Computed values

LDA+SOC gives Al$_3$ScN$_4$ in P3m1, no. 156 a calculated min. direct gap of 2.950 eV.
SCAN gives zincblende indium(III) phosphide a hole effective mass m$_h$* harmonically averaged over directions of 0.158 m_0. Experimentally, it has a hole mass of 0.4 m_e (averaged).
a learned potential, quasi-harmonic to first order, on a structure that the potential relaxed and DFT didn't gives MnBO$_3$ in C2/c, no. 15 a MLIP-predicted CLTE at T = 300 K, averaged over the three axes of 6.3 ×10⁻⁶ K⁻¹, a MLIP-predicted mean CLTE, 300 K to 1000 K of 7.8 ×10⁻⁶ K⁻¹, a MLIP-predicted mode-averaged Gruneisen parameter at T = 300 K of 1.06 and an α$_V$ K$_T$ (300 K, ML potential) of 3.00 MPa/K.
PBEsol gives sphalerite zinc telluride ((001) biaxial strain, ε = +0.8%) (remark: without LO-TO splitting) an ω$_{max}$(Γ) of 184 cm-1. Experimentally, unstrained ZnTe (zinc blende, F-43m) has a highest zone-centre phonon of 177 cm⁻¹ (single crystal, 300 K, off-resonance Raman).
r2SCAN predicts that Hf$_3$Ac$_2$O$_9$ in C2/m, no. 12 has a magnetic moment of 0.00 μB/atom.
r2SCAN+rVV10 predicts that chromium trichloride (CrCl$_3$) in P6$_3$/mcm, no. 193 has a ρ of 2.83 g cm⁻³, an energy relative to competing phases of 42 meV per atom and an atomization energy per atom of 3.47 eV atom⁻¹. In experiments on CrCl3 (hexagonal), the density is 2.87 g/cm³ (298 K). In experiments on CrCl3 (phase not stated), the cohesive energy is 3.19 eV per atom (heats of formation).
PBE predicts that Pb$_2$Cs$_2$Cl$_3$Br$_3$ in Pmmm, no. 47 (remark: doubtful: it includes the strain energy of another functional's geometry) has a ΔE vs. P$\bar{4}$m2 order of -6.099 meV per atom.
r2SCAN+U gives V$_2$Mg$_3$O$_5$ in R3m, no. 160 a ρ of 4.40 g cm⁻³.
PET-MAD-S 1.6 (machine-learned potential) gives Cd$_2$SnPb$_2$S$_5$ in R3m, no. 160 an atomic volume of 23.6 Å3/atom.
LDA predicts that rocksalt magnesium selenide in Fm$\bar{3}$m, no. 225 has a hole effective mass m$_h$* harmonically averaged over directions of 0.341 m_0, a Voigt–Reuss–Hill shear modulus of 47.34 GPa, an E$_{Hill}$ of 115.7 GPa, a c$_{11}$ of 136.4 GPa and a c$_{12}$ of 35.96 GPa.
GW (G0W0@r2SCAN) gives Mg2ScNbO6 in R3 (start: r²SCAN) a calculated energy band gap of 6.09 eV.
mBJ predicts that CdMg$_3$Se$_4$ in P$\bar{4}$3m, no. 215 has a calculated min. direct gap of 3.340 eV.
PBEsol, from the optical spectrum predicts that NaB$_2$P$_2$ in Pmm2, no. 25 (wavelength: 633, thickness: 10) has a free-carrier plasma frequency ω$_p$ of 4.56 eV.
r2SCAN gives OsLaRa$_2$O$_6$ in P6$_3$mc, no. 186 a magnetic moment of 0.00 μB/atom.
PBE+D3(BJ) predicts that a sheet of GaSBr in Pmmn (1 layer) has a cleavage energy of 0.25 J m⁻².
PBEsol predicts that rocksalt barium sulphide (under 1 GPa) has an atomic volume of 31.1 Å3/atom. In the lab, BaS (Fm-3m) at ambient pressure shows a volume of 32.58 Å³/atom (diffraction).